First-principles data

| formula | space group | system | method | remark | calculated energy band gap [eV] | measured |
|---|---|---|---|---|---|---|
| rutile MgF2 | - | biaxial ε_∥ = -1%, (001) plane | LDA | - | 6.9 | unstrained MgF2 (P42/mnm): optical gap = 11.8 eV (single crystal) |
| RbTlAgCl3 | P21/m, no. 11 | - | HSE06 | - | 3.5 | - |
| RuAuZn2 | Fm-3m, no. 225 | - | HSE06 | - | 0.0 | - |
| YScP2 | R-3m | - | HSE06 | - | 0.0 | - |
| AgCuVO4 | I-4, no. 82 | - | HSE06 | - | 2.4 | - |
| RbTe2F9 | P-1, no. 2 | - | r2SCAN+rVV10 | - | 5.1 | - |
| KAlTi2O6(010) slab | C2/c, no. 15 | 11.4 Å thick film | HSE06 | - | 4.2 | - |
| NbFeAs | F-43m, no. 216 | - | r²SCAN | - | 0.8 | - |
| Bi2Se2Te | R3m | +3% biaxial strain in the (0001) plane | evGW0@r2SCAN | - | 0.5 | unstrained Bi2Se2Te (alloy, R-3m): band gap = 0.25 eV (ARPES at 10-80 K) |
| MgCdS2 | P4/mmm, no. 123 | at p = 3 GPa | rMGGAC | - | 1.5 | - |
| C5H6NO7V3 | P21, no. 4 | - | HSE06 | - | 3.0 | - |
| UPS | I4/mmm | - | HISS | - | 0.0 | UPS (P4/nmm): band gap = 0 eV (a metal, no gap) |
| Rb3Dy3US8 | R-3m, no. 166 | - | HSE06 | 4f levels left out | 2.7 | - |
| RhVTe4 | P2/m, no. 10 | - | HSE06 | - | 0.0 | - |
| high-temperature tetragonal NbPO5 | - | - | DSH | - | 6.4 | - |
| Ti2MoAu2 | Cmmm, no. 65 | - | r²SCAN | - | 0.0 | - |